{"formula": "BaSr(SeO4)2", "sg": "R-3", "case": "holes", "xc": "HSE06 with spin–orbit coupling", "remark": "The holes are so heavy that they may hop rather than move in bands, which the calculation assumes", "highest power factor normalised by the relaxation time at 300 K [×10¹⁰ W/(m K² s)]": 15, "highest power factor normalised by the relaxation time at 600 K [×10¹⁰ W/(m K² s)]": 18, "highest power factor normalised by the relaxation time at 900 K [×10¹⁰ W/(m K² s)]": 17}
{"formula": "C5FeO5", "sg": "C2/c", "case": "at a pressure of 3 GPa", "xc": "rVV10", "volume [A^3/atom]": 13.0, "experiment": "C5FeO5 (C2/c) at ambient pressure: volume = 16.01 Å³/atom (diffraction)"}
{"formula": "BaY2PdSe4", "sg": "Cmcm", "xc": "r2SCAN+rVV10", "electron density-of-states effective mass [m0]": 1.4, "effective DOS N_c (T = 300 K) [per cm³]": 4.1e+19, "energy separation to the next conduction band [eV]": 0.00, "hole effective mass m_h* [m0]": 1.0, "m_dh* [m0]": 1.2, "hole effective density of states (Nv) at 300 K [per cm³]": 3.4e+19}
{"formula": "L12 VPd3", "case": "(111) biaxial strain, ε_∥ = +2.4%, ε_⊥ = 0", "xc": "optB88-vdW", "remark": "not the ground state", "DOS within ~0.2 eV of E_F [states/eV per atom]": 1.312, "mean carrier speed at the Fermi energy [10⁵ m/s]": 2.137, "spin polarization near E_F [%]": 84.00, "maximum atom-resolved spin moment [μ_B]": 1.439, "total energy per atom referenced to zero strain [meV atom⁻¹]": 20.75, "average in-plane stress (tensile positive) [GPa]": 9.022}
{"formula": "rhombohedral YOF(0001)/trigonal SrZn2As2(0001)", "xc": "r2SCAN+rVV10", "work of interfacial separation [J/m^2]": 0.32, "d_min (film–substrate) [Å]": 2.34, "dipole potential step across the interface [eV]": -0.51}
{"formula": "tetragonal ZrSiSe(001)/hexagonal NbB2(0001)", "xc": "r2SCAN+rVV10", "work of interfacial separation [J/m^2]": 2.33, "d_min (film–substrate) [Å]": 2.51, "contact potential [eV]": 0.319}
{"formula": "Mg6Sn2Ge", "sg": "Immm", "case": "300 K", "xc": "DFT-r2SCAN", "lattice thermal conductivity κ_L of an individual 100 nm crystallite along the a axis [W/(m K)]": 3.8, "intragrain lattice thermal conductivity along b for a grain size of 100 nm [W/(m K)]": 3.4, "c-axis κ_ph within one 100 nm crystallite [W/(m K)]": 3.1}
{"formula": "CsPrP4O12", "sg": "P21", "xc": "DFT-r2SCAN", "bulk elastic modulus [GPa]": 49}
{"formula": "huntite-type gadolinium ferroborate", "xc": "PBE+D3", "remark": "D3 may have made this false", "volume [A^3/atom]": 10.2, "experiment": "volume = 9.87 Å³/atom (297 K, diffraction)"}
{"formula": "CuTe2S", "sg": "Cm", "xc": "DFT-PBEsol", "wavenumber of the lowest-lying optical phonon at the Brillouin zone centre (negative if imaginary) [cm-1]": 55.55}
{"formula": "TmYBi2", "sg": "I41/amd", "xc": "DFT-r2SCAN", "E_f [eV/atom]": -1.08}
{"formula": "CaAg2InF8", "sg": "P2/m", "xc": "DFT-r2SCAN", "Fermi-level DOS projected onto Ag 4d orbitals (per eV per Ag atom)": 1.04, "Fermi-level DOS projected onto Ca 3d orbitals (per eV per Ca atom)": 0.008, "Fermi-level DOS projected onto In 5s orbitals (per eV per In atom)": 0.002, "Fermi-level DOS projected onto In 5p orbitals (per eV per In atom)": 0.006, "Fermi-level DOS projected onto F 2p orbitals (per eV per F atom)": 0.10}
{"formula": "Y4Ni2SnGe4", "sg": "C2/m", "xc": "DFT-r2SCAN", "mean net atomic charge of Y from Bader analysis [e]": 1.61, "mean net atomic charge of Ni from Bader analysis [e]": -0.58, "mean net atomic charge of Sn from Bader analysis [e]": -0.81, "mean net atomic charge of Ge from Bader analysis [e]": -1.12}
{"formula": "Ba3Al(BO3)3", "sg": "R-3", "case": "Si on B's site", "xc": "r2SCAN with HSE06 band edges", "ZPL energy for hole capture by the -1 charge state [eV]": 4.49, "relaxation energy E_rel (hole capture, initial charge -1) [eV]": 1.60, "⟨ħω⟩ (h⁺ capture, initial q = -1) [meV]": 68, "classical barrier for nonradiative hole capture in charge state -1 [eV]": 1.31, "PL peak position for radiative hole capture by the -1 charge state [eV]": 2.89, "full width at half maximum of the emission band at 300 K for hole capture at charge -1 [eV]": 0.83}
{"formula": "Mg6CoMnO8", "sg": "P4/mmm", "xc": "r2SCAN+U", "bulk elastic modulus [GPa]": 169}
{"formula": "Ba2Sr2P2O", "sg": "I4/mmm", "xc": "r2SCAN+rVV10", "rate of change of the band gap with pressure [meV/GPa]": -40.9, "calculated band gap volume deformation potential [eV]": 2.12, "calculated hydrostatic deformation potential of the lowest direct gap (dE/d ln V) [eV]": 2.12, "B [GPa]": 51.8}
{"formula": "CuZn(110)–β-gallia-structured Ga2O3(100) interface", "xc": "r2SCAN+rVV10 with HSE06 band edges", "n-type Schottky barrier height [eV]": 0.55}
{"formula": "GdCl3·6H2O", "sg": "P2/c", "xc": "r2SCAN+rVV10", "μ_0M_s [T]": 0.34}
{"formula": "C17H17NO", "sg": "P21", "xc": "r2SCAN+rVV10", "a-axis hole mass m_h,a [m0]": 3.6, "effective mass of holes in the b direction [m0]": 24}
{"formula": "Ag7Al", "sg": "Pmmm", "xc": "DFT (LDA)", "remark": "doubtful: it includes the strain energy of another functional's geometry", "E_f [eV/atom]": -0.02}
{"formula": "Sc3Au4Ga2", "sg": "C2/m", "xc": "DFT-r2SCAN", "density of states at the Fermi energy including spin-orbit interaction [per eV per atom]": 0.43}
{"formula": "Li3Ag3P2S8", "sg": "P1", "xc": "DFT-r2SCAN", "m*_h (18° off [01−1]) [m0]": 0.88, "m*_h (19° off [1−1−1]) [m0]": 2.4, "m*_h (13° off [110]) [m0]": 3.0}
{"formula": "LaZn2In2", "sg": "I4/mmm", "xc": "DFT-r2SCAN", "optical dielectric constant (real part, 633 nm)": -1.5, "imaginary part of the dielectric function at 633 nm": 26}
{"formula": "Re3Se2Te4", "sg": "P-6m2", "xc": "r2SCAN+rVV10", "DOS within ~0.2 eV of E_F [states/eV per atom]": 0.492, "spin polarization near E_F [%]": 71.39, "maximum atom-resolved spin moment [μ_B]": 0.904}
{"formula": "Sr2Au6AlSi", "sg": "R-3m", "xc": "DFT-r2SCAN", "bulk elastic modulus [GPa]": 84}
{"formula": "MoNi4Rh", "sg": "C2/m", "xc": "DFT-r2SCAN", "mean Mo Bader volume [Å3]": 12.9, "mean Ni Bader volume [Å3]": 10.9, "mean Rh Bader volume [Å3]": 14.5}
{"formula": "1T-silicon ditelluride", "case": "(01-13) slab", "xc": "r2SCAN+rVV10", "specific surface energy [J/m^2]": 0.18}
{"formula": "Co2PdPt5", "sg": "I4/mmm", "case": "under uniaxial strain of -1.2% in the [001] direction", "xc": "DFT-r2SCAN", "net spin moment [μB per atom]": 0.77}
{"formula": "Zr6NiC4", "sg": "Cmcm", "xc": "DFT-r2SCAN", "volume [A^3/atom]": 14.8}
{"formula": "Ru2ZrGa", "sg": "P4/mmm", "xc": "DFT-r2SCAN", "calculated electronic band gap [eV]": 0.00}
{"formula": "Bi2TeO6", "sg": "Cmce", "xc": "DFT-r2SCAN", "effective mass of holes in the b direction [m0]": 1.5, "c-axis hole mass m_h,c [m0]": 4.7, "a-axis hole mass m_h,a [m0]": 5.5}
{"formula": "Sc3Zr5Ti", "sg": "P-62m", "xc": "DFT-PBEsol", "E_f [eV/atom]": 0.00}